When Cd3SeS2 (Fdd2) is calculated with r2SCAN+rVV10, the cadmium phonon band centre is 99 cm^-1, the selenium phonon band centre is 151 cm^-1 and the sulfur phonon band centre is 249 cm^-1.
When NbTa4Hf (P-3m1) is calculated with r²SCAN, the mean Hf Bader volume is 15.4 Å3, the mean Ta Bader volume is 19.6 Å3 and the mean Nb Bader volume is 17.8 Å3.
We ran AM05 on GaAcCaO4 (I4mm) (on the lattice of SrAcGaO4) and found that its mean high-frequency relative permittivity is 4.424, its polarization-averaged long-wavelength refractive index is 2.103 and its signed birefringence (n_ε − n_ω) is 0.006.
When CdBaSbH (P4/nmm) is calculated with r2SCAN+rVV10, the ratio of bulk to shear moduli (K/G) is 1.66, the P-wave velocity V_P is 3.27 km/s, the sound velocity v_T (shear mode) is 1.89 km/s, the average sound speed v_avg is 2.10 km/s, the Debye temperature θ_D is 213 K and the amorphous limit of the lattice thermal conductivity is 0.46 W m⁻¹ K⁻¹.
When SrAl2O(BO3)2 (R-3c) (at 300 K) is calculated with r²SCAN, the heat capacity at constant volume (C_v) is 1.84 MJ/(m³ K).
When marshite (CuI) is calculated with LDA, the V/N is 25.2 Å³/atom. Experimentally, it has a volume of 27.74 Å³/atom (diffraction).
When CrScNa2F8 (Cmmm) is calculated with r2SCAN+U, the ΔH_f is -3.44 eV/atom.
We ran r²SCAN on Hf6CN (P-31c) and found that its main component V_zz of the EFG tensor at Hf is -26.6 ×10²¹ V/m², its (V_xx − V_yy)/V_zz at the Hf site is 0.20, its Hf quadrupolar coupling constant C_Q (absolute value) is 2167 MHz, its highest ν_NQR(Hf) is 462 MHz, its main component V_zz of the EFG tensor at C is -0.13 ×10²¹ V/m² and its (V_xx − V_yy)/V_zz at the C site is 0.00.
When PbGe2O6 (P-31m) is calculated with r²SCAN, the elastic shear modulus is 98 GPa and the Young's modulus E is 251 GPa.
When Mg2CdZnO4 (P3m1) is calculated with PBEsol (remark: doubtful), the mean high-frequency relative permittivity is 4.285, the mean phonon thermal conductivity κ_ph at a temperature of 300 K is 18.38 W m⁻¹ K⁻¹, the κ_L (⊥ c, 300 K) is 23.89 W m⁻¹ K⁻¹, the c-axis κ_lat at 300 K is 7.362 W m⁻¹ K⁻¹, the isotopically pure lattice thermal conductivity κ_pure at 300 K, averaged over x, y and z is 19.47 W m⁻¹ K⁻¹ and the polarization-averaged long-wavelength refractive index is 2.070.
When Pd2Se(110) surface (C2/c) (Se termination above Pd) is calculated with r²SCAN, the azimuthally averaged tensile surface stress is 1.9 N/m.
When S vacancy in Sc2S3 (P-1) (site 2i at 0.35 0.22 0.38, in the growth that favours it most) is calculated with r2SCAN with HSE06 band edges (remark: further charges may be stable), the formation energy (charge +2, Fermi level at VBM) is -1.12 eV, the formation energy (charge +1, Fermi level at VBM) is 0.95 eV and the formation energy (charge 0, Fermi level at VBM) is 3.15 eV.